compound & space group & case & method & remark & result & lab value \\
\hline
GaAl5N6 & P3m1 & -3% uniaxial strain along [0001] & PET-OMat-S (machine-learned potential) & - & direction-averaged lattice contribution to the thermal conductivity at 300 K 121.8 W m-1 K-1; lattice thermal conductivity perpendicular to the c axis at 300 K 150.3 W m-1 K-1; lattice thermal conductivity parallel to c (300 K) 64.80 W m-1 K-1; direction-averaged lattice contribution to the thermal conductivity at 300 K with every element isotopically pure 125.9 W m-1 K-1 & - \\
gray tin (tin) & - & - & PET-OMAD-S (machine-learned potential) & - & direction-averaged lattice contribution to the thermal conductivity at 300 K 11.12 W m-1 K-1; direction-averaged lattice contribution to the thermal conductivity at 300 K with every element isotopically pure 11.64 W m-1 K-1 & Sn (I41/amd): thermal conductivity 67 W/(m K) (273 K) \\
stannite-type SnHgCu$_2$Te$_4$ & - & - & DFT (PBEsol) & doubtful & direction-averaged lattice contribution to the thermal conductivity at 300 K 2.992 W m-1 K-1; lattice thermal conductivity perpendicular to the c axis at 300 K 3.216 W m-1 K-1 & thermal conductivity 1.1 W/(m K) (295 K, less the electrons' part, lattice part) \\
CuBiSeO & P4/nmm, #129 & 12 GPa & PET-OMAD-S (machine-learned potential) & - & direction-averaged lattice contribution to the thermal conductivity at 300 K 4.055 W m-1 K-1; lattice thermal conductivity perpendicular to the c axis at 300 K 4.746 W m-1 K-1; lattice thermal conductivity parallel to c (300 K) 2.672 W m-1 K-1; direction-averaged lattice contribution to the thermal conductivity at 300 K with every element isotopically pure 4.069 W m-1 K-1 & CuBiSeO (P4/nmm): thermal conductivity 0.86 W/(m K) (300 K, total, undoped); CuBiSeO (P4/nmm) at ambient pressure: thermal conductivity 0.9 W/(m K) (298 K, lattice part), thermal conductivity 1 W/(m K) (polycrystal, 298 K) \\
Zr$_2$HfSiC$_4$ & P3m1, #156 & - & PET-OMAD-S (machine-learned potential) & - & direction-averaged lattice contribution to the thermal conductivity at 300 K 24.93 W m-1 K-1; lattice thermal conductivity perpendicular to the c axis at 300 K 31.69 W m-1 K-1; lattice thermal conductivity parallel to c (300 K) 11.42 W m-1 K-1; direction-averaged lattice contribution to the thermal conductivity at 300 K with every element isotopically pure 26.63 W m-1 K-1 & - \\
cubic indium nitride & - & - & DFT (r2SCAN) & - & direction-averaged lattice contribution to the thermal conductivity at 300 K 118.3 W m-1 K-1; direction-averaged lattice contribution to the thermal conductivity at 300 K with every element isotopically pure 119.9 W m-1 K-1 & InN (wurtzite, P63mc): thermal conductivity 1 W/(cm K) (300 K) \\
GaBAs2 & P-4m2 & at 3 GPa & PET-OMAD-S+D3(BJ) (machine-learned potential) & - & direction-averaged lattice contribution to the thermal conductivity at 300 K 58.23 W m-1 K-1; lattice thermal conductivity perpendicular to the c axis at 300 K 64.50 W m-1 K-1; lattice thermal conductivity parallel to c (300 K) 45.67 W m-1 K-1; direction-averaged lattice contribution to the thermal conductivity at 300 K with every element isotopically pure 60.65 W m-1 K-1 & - \\
GaPtZrLi & F$\bar{4}$3m, #216 & - & DFT (r2SCAN) & - & direction-averaged lattice contribution to the thermal conductivity at 300 K 9.236 W m-1 K-1; direction-averaged lattice contribution to the thermal conductivity at 300 K with every element isotopically pure 9.534 W m-1 K-1 & - \\